DFT results

We ran r2SCAN on tetragonal PuScSn₆ [P4/mmm] and found that its atomic volume is 25.0 Å^3/atom.
We ran r²SCAN+rVV10 on rhombohedral Ba₃InS₆Tb [R-3c] and found that its atomic volume is 26.5 Å^3/atom.
When hexagonal Au₂Sr [P6/mmm] is calculated with r2SCAN, the atomic volume is 25.4 Å^3/atom. In experiments on Au2Sr (Imma), the volume is 24.15 Å³/atom (diffraction).
We ran r2SCAN on ZrPtSn [F-43m] and found that its atomic volume is 21.6 Å^3/atom.
When tetragonal MoZn₄Zr₅ [P4/mmm] is calculated with r2SCAN, the atomic volume is 18.5 Å^3/atom.
We ran r2SCAN on orthorhombic AlCl₄Cs [Pnma] and found that its atomic volume is 32.8 Å^3/atom. Experimentally, it has a volume of 32.35 Å³/atom (diffraction).
We ran r²SCAN+rVV10 on Ag4Se [P4/nmm] and found that its atomic volume is 18.4 Å^3/atom.
When B4NP2As [P3m1] (at 5 GPa) is calculated with PET-MAD-S 1.6 (machine-learned potential), the atomic volume is 10.5 Å^3/atom.
We ran PBEsol on orthorhombic La₃Mg₂Sn [Cmmm] (uniaxial strain ε = -1.2% along [010]) and found that its atomic volume is 29.3 Å^3/atom.
We ran PET-OMat-S (machine-learned potential) on trigonal Fe₂O₉PbSr₃ [P-3m1] and found that its atomic volume is 13.1 Å^3/atom.
We ran r²SCAN+rVV10 on orthorhombic CsFH₂ [Pmmn] and found that its atomic volume is 18.1 Å^3/atom.
When tetragonal Cu₂GeMnS₄ [I-42m] (ε_biax = +1% in the (001) plane) is calculated with r2SCAN, the atomic volume is 19.1 Å^3/atom.